Computed values

According to DFT (r2SCAN), hexagonal Ti2Ta5Ga3C4 (P63/mmc, No. 194) has a net magnetization of 0.00 μB/atom.

At the DFT (PBE) level, tetragonal DyBi2O4I (P4/mmm, No. 123) (remark: 4f moments left out) shows a net magnetization of 0.00 μB/atom.

According to DFT (PBEsol), a Sn dopant on an In site (Sn(In)) in delafossite silver indium oxide (R-3m, No. 166) (on 1 of 7 sublattice sites) has a substitution energy E_sub of -0.09 eV.

At the DFT (PBE) level, monoclinic BeSO4 (anhydrous beryllium sulfate) (Cc, No. 9) shows a formation enthalpy of -1.81 eV atom⁻¹. When BeSO4 (α, I-4) is measured, the formation enthalpy is -288.05 kcal/mol, or -2.0818 eV/atom (298 K).

At the DFT (PBE) level, triclinic BaGeB2O6 (P1, No. 1) shows a density of 4.63 g/cc and a crystal binding energy relative to isolated atoms of 6.02 eV atom⁻¹.

According to hybrid DFT (HSE06), tetragonal NH4GaF4 (ammonium tetrafluorogallate) (I-4c2, No. 120) has a calculated minimum direct band gap of 8.07 eV.

According to r2SCAN+rVV10, orthorhombic InIO4 (Cmcm, No. 63) has a density of 6.34 g/cc and a crystal binding energy relative to isolated atoms of 3.59 eV atom⁻¹.

At the DFT (PBE) level, the (0001) face of trigonal BiO2 (dibismuth tetroxide) (P-3m1, No. 164) shows a surface energy σ of 0.01 J/m2.

At the r2SCAN+U level, hexagonal RbNiF4 (P-62m, No. 189) shows a formation enthalpy of -2.33 eV atom⁻¹.

At the G₀W₀@r2SCAN level, bastnäsite-type yttrium fluoride carbonate shows a minimum direct G0W0 band gap (r2SCAN starting point) of 8.12 eV and an energy of the minimum direct gap above E_g in r²SCAN-based G₀W₀ of 0.02 eV.

At the HSE06 with spin-orbit coupling level, orthorhombic La2SeS2 (Pnma, No. 62) shows a calculated bandgap of 1.58 eV.

According to r2SCAN+rVV10, orthorhombic BaCuO2 (barium cuprate) (Cmmm, No. 65) has a calculated bandgap of 0.00 eV.

At the DFT (r2SCAN) level, hexagonal NaHg2 (P6/mmm, No. 191) shows a density of 9.67 g/cc, an energy relative to competing phases of -19 meV atom⁻¹, a crystal binding energy relative to isolated atoms of 0.94 eV atom⁻¹ and a total density of states (TDOS) at E_F of 0.32 per eV per atom. Experimentally, NaHg2 (P6/mmm) has a density of 9.96 g/cm³ (modified AlB2 type, X-ray density from lattice parameters).

According to DFT (r2SCAN), tetragonal U3AsN4 (P4/mmm, No. 123) has an exothermicity of the reaction with ice of 1.17 eV per molecule.

According to DFT (r2SCAN), BaGeP2 (I-42d) has a volume per atom of 26.0 Å³/atom.

According to PET-OMAD-S+D3(BJ) (machine-learned potential), a 2D sheet of tetradymite-type Sb2SeTe2 (R-3m, No. 166) (thickness 1 layer) has a cleaving energy of 0.72 J/m2.

According to GFN1-xTB (tight binding), hexagonal WS2 (tungsten(IV) sulfide) (P63/mmc, No. 194) (+1.2% biaxial strain parallel to (0001)) has a wavenumber of the lowest-lying optical phonon at the Brillouin zone centre (negative if imaginary) of 22.55 cm-1.

According to anisotropic Eliashberg theory in PBEsol, tetragonal Lu2RuZn (P4/mmm, No. 123) has an anisotropic Eliashberg T_c of 0.2 K.

According to DFT (r2SCAN), Pr2Ti2O5S2 (I4/mmm) has a formation enthalpy of -3.14 eV atom⁻¹.

According to DFT (r2SCAN), cubic scandium sesquioxide has a volume per atom of 11.9 Å³/atom. As measured, it has a volume of 11.89 Å³/atom (296 K, diffraction).

At the DFT (PBE) level, D022 niobium trialuminide (I4/mmm, No. 139) shows a volume per atom of 16.1 Å³/atom.

According to PET-OMATPES, in a cluster expansion on structures that the potential relaxed and DFT didn't, tetragonal Ni2Zn3 (P4/m, No. 83) has an energy of ordering from the cluster expansion of a machine-learned force field of 79 meV atom⁻¹.

At the PBEsol+DMFT at 600 K with a fixed double counting, paramagnetic level, TiCo2Zn (Fm-3m) (double counting: fixed, kelvin: 600) shows a DMFT gap in the paramagnetic phase of 0.0 eV, a DMFT mass renormalization of 1.3, a Sommerfeld coefficient γ per formula unit from DMFT of 2.0 mJ/(mol K²), a DMFT long-time local moment along one axis in the paramagnetic state, maximum over sites of 0.1 μB and a max. local √⟨m_z²⟩ (DMFT) of 1.62 μB.

At the PBEsol+DMFT at 600 K with U = 4.8 eV level, orthorhombic Ca2RuO3I (Cmcm, No. 63) (u: 4.8, double counting: following, kelvin: 600) shows a magnetic-ion contribution to the states at the poorer edge of the DMFT gap (0 if there is no gap or a wide band sets it) of 76 %.

At the r2SCAN+rVV10 level, orthorhombic NaCa2As3 (Cmcm, No. 63) shows a total solar absorptance of a smooth, flat surface of 56 %, a −ε′/ε″ (633 nm) of 2.57, a 633 nm reflectivity of 42 %, a daylight transmittance at a film thickness of 10 nm of 86 % and a variation of reflectance R with polarisation at 633 nm of 79 points.

At the DFT (PBEsol) level, cubic WBe2 (Fd-3m, No. 227) shows a formation enthalpy of -0.30 eV atom⁻¹.

According to DD-r2SCANH with spin-orbit coupling, rhombohedral RbKO (R-3m, No. 166) has a calculated bandgap of 4.30 eV.

At the HSE06@PBE level, trigonal ordered Ga0.5Al0.5As(11-20) (P3m1, No. 156) (10.1 Å slab) shows a calculated lowest direct band-gap energy E_dir of 2.069 eV.

According to hybrid DFT (HSE06), orthorhombic Rb2TeSe2 (Cmc21, No. 36) has a calculated minimum direct band gap of 1.53 eV.

According to r2SCAN+rVV10, monoclinic Dy4O4(BO3)Cl (P21/c, No. 14) has a density of 7.49 g/cc and an energy relative to competing phases of -13 meV atom⁻¹.

According to DFT (PBEsol), tetragonal InBN2 (P-4m2, No. 115) has a wavenumber of the lowest-lying optical phonon at the Brillouin zone centre (negative if imaginary) of 242.6 cm-1.

At the DFT (PBEsol) level, orthorhombic ordered Si0.5Ge0.25Sn0.25 (Pmm2, No. 25) (+1.5% biaxial strain parallel to (001)) (remark: without LO-TO splitting) shows an ω_max(Γ) of 433 cm-1.